DFT results

compound & space group & case & method & remark & result & experimental value \\
\hline
monoclinic BaInBrCl$_2$ & #11 & - & r²SCAN+rVV10 & - & electron density-of-states effective mass 2.7 m_0; 300 K effective density of conduction-band states N$_C$ 1.1e+20 per cm³; energy offset of the second conduction band from the first 0.07 eV; effective mass (holes) 2.9 m_0; hole DOS effective mass 6.8 m_0; 300 K effective density of valence-band states N$_V$ 4.4e+20 per cm³ & - \\
tetragonal CuGa$_2$AsSe$_2$ & #119 & n-type carriers & r²SCAN+SOC & The undoped crystal's own electrons and holes change the coefficient by 10 μV/K or more up to 10¹⁸ per cm³ at 600 K and up to 10¹⁹ at 900 K, and the second set's often at heavier doping and lower temperature too. Those values hang on the gap, and on giving electrons and holes the same relaxation time. r2SCAN usually makes a gap too narrow. HSE06 gives these bands a gap of 0.82 eV & thermoelectric power at 600 K and a carrier density of 1e+18 cm⁻³ -131 μV K⁻¹; thermoelectric power at 600 K and a carrier density of 1e+19 cm⁻³ -103 μV K⁻¹ & - \\
tetragonal Ti$_3$W$_5$Ir$_2$ & #123 & (105) face & r2SCAN & - & surface formation energy 2.8 J m-2 & - \\
tetragonal lithium scandate & #141 & - & r2SCAN & - & enthalpy of formation -3.2 eV atom⁻¹ & - \\
Na3PaNp2N6 & C2/m & - & r2SCAN & - & Np–N nearest-neighbor distance 2.03 Å; Pa–N nearest-neighbor distance 2.14 Å; Na–N nearest-neighbor distance 2.56 Å & - \\
monoclinic Sr$_2$PbSnO$_6$ & #14 & external pressure of 8 GPa & MACE-MPA-0 (machine-learned potential) & - & lowest ω$_{opt}$(Γ) (< 0 if imaginary) 76.39 cm^-1 & - \\
CuAuInAlTe4 & I-4 & - & r2SCAN & - & average volume per atom 30 Å^3/atom & - \\
monoclinic TiNb$_6$Rh$_2$ & #12 & - & r2SCAN & - & shear modulus 68.8 GPa; E-modulus 185 GPa; Poisson's ratio (μ) 0.34; calculated density 8.90 g cm⁻³; bulk modulus −V(∂P/∂V) 194 GPa; universal anisotropy index A^U 0.15 & - \\
monoclinic PbCdSn$_2$Te$_4$ & #10 & - & LDA & - & lowest ω$_{opt}$(Γ) (< 0 if imaginary) 28.85 cm^-1 & - \\
orthorhombic NaFe$_3$O$_5$ & #58 & - & r²SCAN+U & - & mean atoms-in-molecules (AIM) charge on Na 0.88 e; mean atoms-in-molecules (AIM) charge on Fe 1.87 e; mean atoms-in-molecules (AIM) charge on O -1.30 e & - \\
trigonal Sr$_3$Mg$_2$Ag$_2$Sb$_4$ & #164 & using the Sr$_3$Mg$_2$Ag$_2$As$_4$ cell parameters & PBEsol & - & C$_{33}$ 94.40 GPa; C$_{44}$ 44.43 GPa; Hill-averaged Poisson ratio 0.301; isotropic aggregate V$_P$ 4.707 km s⁻¹; transverse sound velocity v$_t$ of the polycrystalline aggregate 2.510 km s⁻¹; Debye temperature (elastic) 287.7 K & - \\
monoclinic ScZr$_5$N$_6$ & #12 & (010) face, t$_{film}$ = 4.8 Å & r2SCAN & - & calculated electronic band gap 0.0 eV & - \\
tetragonal CeCm(PO$_4$)$_2$ & #119 & - & HSE06 & - & max abs(m$_{Cm}$) within atomic spheres 6.53 μB; maximum absolute site-projected moment within Ce spheres 0.95 μB & - \\
Os & P63/mmc & - & PBEsol & - & average volume per atom 14 Å^3/atom & volume 13.98 Å³/atom (diffraction) \\
trigonal Mg$_2$Ga$_2$Se$_4$S & #164 & at T = 300 K & r²SCAN+rVV10 & - & median mean free path of heat carriers 31 nm; median v$_g$ (heat carriers) 2.2 km s⁻¹; median phonon scattering time for heat-carrying modes 14 ps & - \\
tetragonal LaInGe$_2$ & #105 & - & r2SCAN & - & imaginary part of the dielectric constant due to interband transitions at 3 eV 21; imaginary part of the dielectric constant due to interband transitions at 5 eV 9.0 & - \\
monoclinic NaTlAc$_2$Te$_4$ & #10 & - & r²SCAN+rVV10 & - & ΔE$_{hull}$ 21 meV per atom; atomization energy per atom 4.13 eV atom⁻¹; calculated density 6.46 g cm⁻³; spin-orbit-corrected formation energy per atom -1.457 eV atom⁻¹ & - \\
tetragonal HfPbO$_4$ & #109 & - & PBEsol0 & - & average volume per atom 13 Å^3/atom & - \\
orthorhombic Mn$_2$Rh$_3$Zn & #65 & - & r2SCAN & - & shear modulus 77.6 GPa; E-modulus 204 GPa; Poisson's ratio (μ) 0.31; calculated density 9.78 g cm⁻³; bulk modulus −V(∂P/∂V) 182 GPa; universal anisotropy index A^U 1.3 & - \\
Pb2O(CO3) & P212121 & holes & r²SCAN+SOC & - & thermoelectric power at 900 K and a carrier density of 1e+18 cm⁻³ 766 μV K⁻¹; thermoelectric power at 900 K and a carrier density of 1e+19 cm⁻³ 568 μV K⁻¹; thermoelectric power at 900 K and a carrier density of 1e+20 cm⁻³ 370 μV K⁻¹; thermoelectric power at 900 K and a carrier density of 1e+21 cm⁻³ 174 μV K⁻¹ & - \\
Sb6O7(SO4)2 & Ccc2 & - & r2SCAN & - & ε$_s$ 24 & - \\
4H-silicon carbide & #186 & nearest-neighbor F$_{i}$–F$_{i}$ pair & r2SCAN & the host may rearrange around F_i–F_i(+2) & ε(+2/0) − E$_v$ 0.40 eV & - \\
tetragonal Cs$_2$CuF$_6$ & #139 & (100) face, top layer 2 F, then Cs$_2$CuF$_2$ & r2SCAN & - & calculated band gap at the surface 0.20 eV & - \\
tetragonal TiCuAl$_2$ & #123 & - & PBEsol+DMFT & - & maximum PM-phase persistent d-shell moment 0.158 μB; max. instantaneous d moment 1.675 μB; mass enhancement m*/m 1.144 & - \\